Formula  Space group  System  Theory  Remark  Result  measured
LaMg2P2  P-3m1  -  r²SCAN  -  absolute value of eQV_zz/h at the magnesium nucleus 0.221 MHz; highest NQR transition frequency for Mg 0.066 MHz; principal component of the electric field gradient at the phosphorus site -0.17 ×10²¹ V/m²; (Vxx − Vyy)/Vzz at the P site 0.00  -
Pb3ZrTi2O9  Pmm2, No. 25  -  GW (G₀W₀@r2SCAN)  -  calculated Eg^dir 4.02 eV; quasiparticle renormalization factor Z at the VBM 0.77; calculated E_gap with SO coupling 3.70 eV; calculated minimum vertical band gap in the presence of SOC 3.99 eV  -
CaIn2TiO6  R3, No. 146  -  r²SCAN  -  stiffness matrix element C11 279 GPa; stiffness matrix element C12 148 GPa; stiffness matrix element C13 105 GPa; stiffness matrix element C33 223 GPa; stiffness matrix element C44 60.9 GPa; stiffness matrix element C14 9.4 GPa  -
Zn2Be3Te5  I-4m2, No. 119  -  r²SCAN  -  density 5.298 g/cm^3; mean distance to the closest neighbouring atom 2.502 Å; a 4.121 Å; cell parameter along the c axis 29.37 Å; average nearest-neighbor distance at the 4-coordinate Be site 2.476 Å  -
alpha-GeSe  Pnma, No. 62  -  GGA-PBE  -  volume 24.6 Å^3/atom  volume = 22.57 Å³/atom (diffraction)
K2AcBiS4  P2/m, No. 10  -  r2SCAN+rVV10  -  calculated minimum vertical band gap in the presence of SOC 2.02 eV  -
eta-AuSn4  Ccce, No. 68  isolated Fe solute atom  r²SCAN  it replaces Au  dissolution energy at saturation 0.50 eV; ΔV -10.7 Å³ per solute atom; μ_solute 2.4 μ_B  -
TiNiCuAl  F-43m, No. 216  external pressure of 8 GPa  LDA (VWN)  -  N(E) within ~0.2 eV of EF 0.493 states/eV per atom; mean carrier speed at the Fermi energy 3.201 10⁵ m/s  -
PaB12  P6_3/mmc, No. 194  -  r²SCAN  -  elastic shear modulus 133 GPa; Young's modulus 336 GPa  -
In2BiAs  I-42d, No. 122  -  r2SCAN+rVV10  -  solar absorptance of an opaque sample 58 %; fraction of daylight transmitted by a 10-nm-thick film 34 %; spectral extent of optical hyperbolicity 0.00 eV; absorptive part ε2 of the interband dielectric function averaged from 800 to 2500 nm 7.4  -
C11H15N3O6  P-1, No. 2  -  r2SCAN+rVV10  -  enthalpy of formation -0.34 eV per atom  -
HoCrCoSi2  P4/nmm, No. 129  double counting: fixed, bands: pbesol, kelvin: 600  PBEsol+DMFT at 600 K with a fixed double counting, paramagnetic  4f levels left out; 4f moments left out  calculated paramagnetic-phase band gap from dynamical mean-field theory 0.0 eV; m*/m_DFT from DMFT 3.43; DMFT electronic specific heat coefficient per formula unit 45.5 mJ/(mol K²); long-lived local magnetic moment (DMFT) 1.93 μ_B; instantaneous local moment (DFT+DMFT) 2.75 μ_B  -
CeMn4Al8  I4/mmm, No. 139  -  r²SCAN  -  principal component of the electric field gradient at the manganese site -3.24 ×10²¹ V/m²; (Vxx − Vyy)/Vzz at the Mn site 0.74; absolute value of eQV_zz/h at the manganese nucleus 25.8 MHz; highest NQR transition frequency for Mn 7.13 MHz  -
C16H19BrN2O  P-1, No. 2  -  r2SCAN+rVV10  -  splitting of the top two valence bands 0.00 eV  -
Sr–Ti–O glass (20 at.% Sr, 20 at.% Ti and 60 at.% O)  -  Al_Ti defect, avg. over sites  r²SCAN  the same calculation in HSE06 failed its lab check; a learned potential made the glass  acceptor level (0/-1) above Ev 0.49 eV  -
Ge0.42Se0.58 glass  -  -  r2SCAN+rVV10  a learned potential made the glass; its conductivities tend to be high  Cahill-Pohl lower limit to the thermal conductivity at 300 K 0.31 W/m-K; glass-limit thermal conductivity from Cahill's formula for T ≫ ΘD 0.32 W/m-K; longitudinal sound velocity 2.51 km/s; transverse sound velocity 1.39 km/s  -
Sr3NiZn3  C2/m  -  r²SCAN  -  mean atoms-in-molecules (AIM) basin volume for Sr 23.0 Å^3; mean atoms-in-molecules (AIM) basin volume for Ni 23.5 Å^3; mean atoms-in-molecules (AIM) basin volume for Zn 31.6 Å^3  -
CrSbSe3  Pnma, No. 62  (1 0 0) facet, Sb-terminated, with Se, Se, Cr and 2 Se beneath  r2SCAN+rVV10  -  γ_surf 0.53 J/m²  -
Li8HfO6  R-3  -  r2SCAN shifted to the HSE06 gap  -  direct absorption onset at α = 1 μm⁻¹ 7.45 eV; calculated energy difference ΔE (absorption onset minus band gap) 0.31 eV; direct absorption onset at α = 10 μm⁻¹ 7.54 eV; direct optical absorption coefficient α at λ = 589 nm 0.00 per μm; ideal solar conversion efficiency of a 0.5 micron thick PV cell without phonon-assisted absorption 0.0 %  -
PrZn2Al2  I4/mmm, No. 139  -  r²SCAN  -  rms atomic displacement of praseodymium per Cartesian direction at 0 K 0.034 Å; rms atomic displacement of zinc per Cartesian direction at 0 K 0.045 Å; rms atomic displacement of aluminum per Cartesian direction at 0 K 0.054 Å  -
V3OF11  P-1, No. 2  -  r2SCAN+U+rVV10  -  NN V–O separation 1.60 Å; NN V–F separation 1.73 Å  -
Zr9VO20  P1  -  r2SCAN+U  -  bulk-to-shear modulus ratio 2.54; longitudinal sound velocity 6.22 km/s; shear sound velocity 3.16 km/s; mean sound speed 3.54 km/s; θ_Debye 466 K; κL,min 1.4 W/m-K  -
Sn (100) on LiNbO3 (11−20)  -  -  r2SCAN+rVV10 with HSE06 band edges  -  n-type Schottky barrier height 0.613 eV  -
K2LiAlH6  R-3m  interstitial Li  HSE06  -  donor level (+1/0) above Ev 3.59 eV; donor level (+1/0) below Ec 0.10 eV  -